First-principles data

orthorhombic BaMg5Au3 (Cmcm) | r2SCAN, for the best-conducting or the mean polarisation | energy ħω_pl of the lowest plasma resonance (highest-conductivity or mean polarisation): 8.42 eV
rhombohedral La4Ir2Br (R-3m) | r2SCAN+rVV10 | plasma frequency: 2.28 eV | vF,rms: 3.24 ×10⁵ m/s | ρλ: 32.6 ×10⁻¹⁶ Ω m² | plasma frequency along the direction where it is lowest: 1.44 eV | Drude plasma energy (maximum over directions): 2.60 eV | product of resistivity and electron mean free path along the most favourable axis: 26.0 ×10⁻¹⁶ Ω m²
tetragonal MoPd14Cu (P4/mmm) | r2SCAN meta-GGA | spectral extent of optical hyperbolicity: 0.00 eV | average interband dielectric loss factor ε″ over the 800–2500 nm band: 83
SrCaSi3 (Cmcm) | r2SCAN meta-GGA | EFG Vzz (Sr): 1.09 ×10²¹ V/m² | η of the EFG at Sr: 0.93 | Sr quadrupolar coupling constant CQ (absolute value): 8.04 MHz | highest nuclear quadrupole resonance frequency of strontium: 1.24 MHz | EFG Vzz (Ca): -0.28 ×10²¹ V/m² | η of the EFG at Ca: 0.87
Sr2La4As3N2 (I4/mmm) | r2SCAN+rVV10 | elastic stiffness C11: 116 GPa | elastic stiffness C12: 58.1 GPa | elastic stiffness C13: 32.5 GPa | elastic stiffness C33: 119 GPa | elastic stiffness C44: 26.7 GPa | elastic stiffness C66: 44.6 GPa
triclinic C9H11FN6O2 (P-1) | r2SCAN+rVV10 | ΔEf: -0.35 eV/atom
Ba2GeO2Te2 (P21/m) | r2SCAN+rVV10 | electron effective mass along c: 0.12 mₑ | effective mass of electrons normal to the (100) plane: 0.92 mₑ | effective electron mass in the b direction: 0.99 mₑ
monoclinic Au2InBi (Pm) | r2SCAN meta-GGA | reflectance (λ = 450 nm): 74 % | reflectance (λ = 550 nm): 77 % | reflectance (λ = 633 nm): 79 % | reflectance (λ = 650 nm): 79 %
hexagonal MgAlB4 (P6/mmm) | r2SCAN meta-GGA | elastic stiffness C11: 567 GPa | elastic stiffness C12: 73.0 GPa | elastic stiffness C13: -10.3 GPa | elastic stiffness C33: 409 GPa | elastic stiffness C44: 61.6 GPa
rhombohedral Sc6WO12 (R-3), N on the O site (N_O), site 18f at 0.02 0.18 0.88 | HSE06 hybrid DFT (remark: further charges may be stable) | ε(3+/-) − Ev: 1.83 eV | Ec − ε(3+/-): 2.83 eV
Rh2ZnGe (Fm-3m) | r2SCAN meta-GGA | plasma frequency: 5.18 eV | vF,rms: 6.54 ×10⁵ m/s | ρλ: 13.7 ×10⁻¹⁶ Ω m²
tetragonal TbCuAs2 (P4/nmm) | r2SCAN meta-GGA | volume: 18.7 Å3/atom; vs experimental value: volume = 18.83 Å³/atom (293 K, diffraction)
monoclinic C6H8Cl3NO (P21/c) | r2SCAN+rVV10 | shortest H–O bond length: 0.98 Å | shortest H–N bond length: 1.04 Å | shortest C–H bond length: 1.08 Å | C–C nearest-neighbor distance: 1.39 Å | shortest C–Cl bond length: 1.73 Å | shortest H–Cl bond length: 2.05 Å
SrTeO3 (R-3) | r2SCAN+rVV10 | ΔE_hull: 108 meV atom⁻¹ | E_coh per atom: 4.65 eV/atom | density: 4.77 g cm⁻³ | SOC-corrected formation energy: -2.042 eV/atom; vs experimental value: SrTeO3 (phase not stated): density = 4.82 g/cm³
rhombohedral HgZn2S3 (11-20) (R3m), 5.8 Å film | SevenNet-0 (machine-learned potential) | surface energy σ: 0.28 J/m²
triclinic C9H11NOS (P-1) | r2SCAN+rVV10 | EFG Vzz (O): 16.7 ×10²¹ V/m² | η of the EFG at O: 0.40 | O quadrupolar coupling constant CQ (absolute value): 10.3 MHz | highest nuclear quadrupole resonance frequency of oxygen: 3.00 MHz | EFG Vzz (N): -7.59 ×10²¹ V/m² | η of the EFG at N: 0.38
rhombohedral TlScSe2 (R-3m) | HSE06 + spin-orbit coupling | ni at 600 K: 9.3e+15 per cm³ | ni at 900 K: 3e+17 per cm³
β-Ga2O3 (C2/m) | r2SCAN meta-GGA | rate of change of band-gap energy with temperature at 300 K: -0.84 meV/K | zero-point renormalization of the band gap: -554 meV | band-gap renormalisation ΔEg at T = 300 K: -684 meV | thermal shift of the energy gap on going from 0 to 300 K: -130 meV | average electronic dielectric constant: 3.80; vs experimental value: electronic permittivity = 3.7 (square of refractive index)
MgTe2O5 (Pbcn), at 300 K | r2SCAN meta-GGA | frequency at which the normalised accumulated lattice thermal conductivity for 100 nm crystallites reaches 50%: 54 cm^-1 | frequency at which the normalised accumulated lattice thermal conductivity for 100 nm crystallites reaches 90%: 233 cm^-1
orthorhombic CaLaSi2 (Pmc21) | r2SCAN meta-GGA | elastic stiffness C11: 128 GPa | elastic stiffness C12: 29.3 GPa | elastic stiffness C13: 40.6 GPa | elastic stiffness C22: 118 GPa | elastic stiffness C23: 37.9 GPa | elastic stiffness C33: 119 GPa
defect chalcopyrite ZnGa2Se4 | SCAN | ΔEf: -0.70 eV/atom
AcSAt (R-3m) | r2SCAN+rVV10 | VB1–VB2 splitting: 0.32 eV
monoclinic AgAuSe4 (P2/c), at 300 K | r2SCAN meta-GGA | median mean free path Λ of thermal energy carriers: 36 nm | κ-weighted median phonon speed: 1.5 km/s | median relaxation time τ of the heat carriers: 22 ps
tetragonal HoB2C2 (P4/mbm) | HSE06 hybrid DFT | σ/τ (undoped, 300 K): 630 ×10¹⁸ per Ω m s | σ/τ (undoped, 600 K): 630 ×10¹⁸ per Ω m s | σ/τ (undoped, 900 K): 620 ×10¹⁸ per Ω m s